First-principles data

DFT (r2SCAN) gives PbAgKF<sub>6</sub> (space group No. 146) a net spin moment of 0.00 μB/atom.

DFT (PBEsol) gives AlPtLa (space group No. 62) a net spin moment of 0.00 μB/atom.

vdW-DF3-opt2 gives NbTlTe<sub>2</sub> (space group No. 160) a net spin moment of 0.00 μB/atom.

DFT (PBE) gives Co<sub>4</sub>YB (space group No. 191) a net spin moment of 0.61 μB/atom. In experiments on Co4YB (P6/mmm), the saturation moment per atom is 0.47 μB (4.2 K, magnetization isotherms up to 9 T).

DFT (r2SCAN) predicts that Pd<sub>4</sub>BaAs<sub>4</sub> (space group No. 97) has a net spin moment of 0.00 μB/atom.

DFT (PBEsol) predicts that PbThLa<sub>2</sub> (space group No. 123) has a net spin moment of 0.00 μB/atom.

hybrid DFT (HSE06) predicts that Sr2MnAlO5 (space group Ima2) has a net spin moment of 0.00 μB/atom.

DFT (r2SCAN) predicts that Li2CaH4 (space group Cmmm) has a net spin moment of 0.00 μB/atom.

DFT (PBE) gives AgSrP (space group No. 194) a net spin moment of 0.00 μB/atom.

DFT (PBEsol) gives Pd2B (space group P-3m1) a net spin moment of 0.00 μB/atom.

DFT (r2SCAN) predicts that Sn<sub>2</sub>PdCa (space group No. 63) has a net spin moment of 0.00 μB/atom.

r²SCAN+rVV10 predicts that GaTeCl (space group No. 58) has a net spin moment of 0.00 μB/atom.

DFT (PBE) predicts that Li3Ni4Al9 (space group Pm-3m) has a net spin moment of 0.00 μB/atom.

DFT (r2SCAN) gives Ba2NiZrO6 (space group Fm-3m) a net spin moment of 0.00 μB/atom.

r²SCAN+rVV10 gives barium hexafluoronickelate(IV) (space group No. 148) a net spin moment of 0.00 μB/atom.

HSEsol predicts that CaCs<sub>2</sub>Cl<sub>4</sub> (space group No. 139) has a net spin moment of 0.00 μB/atom.

DFT (r2SCAN) gives zircon-type ZrSiO<sub>4</sub> a net spin moment of 0.00 μB/atom.

DFT (r2SCAN) predicts that GaNaCs<sub>2</sub>F<sub>6</sub> (space group No. 12) has a net spin moment of 0.00 μB/atom.

r²SCAN+rVV10 gives MgPrSb<sub>2</sub>Te<sub>6</sub> (space group No. 146) (remark: 4f moments left out) a net spin moment of 0.00 μB/atom.

DFT (r2SCAN) gives AlSiTe<sub>3</sub> (space group No. 148) a net spin moment of 0.00 μB/atom.

r²SCAN+U predicts that WNiCd<sub>2</sub>O<sub>6</sub> (space group No. 148) has a net spin moment of 0.00 μB/atom.

DFT (r2SCAN) gives Ir<sub>5</sub>NiSi<sub>4</sub> (space group No. 156) a net spin moment of 0.00 μB/atom.

DFT (r2SCAN) gives Sc<sub>2</sub>Na<sub>3</sub>O<sub>4</sub>F (space group No. 166) a net spin moment of 0.00 μB/atom.

r²SCAN+U gives hashemite (barium chromate) a net spin moment of 0.00 μB/atom.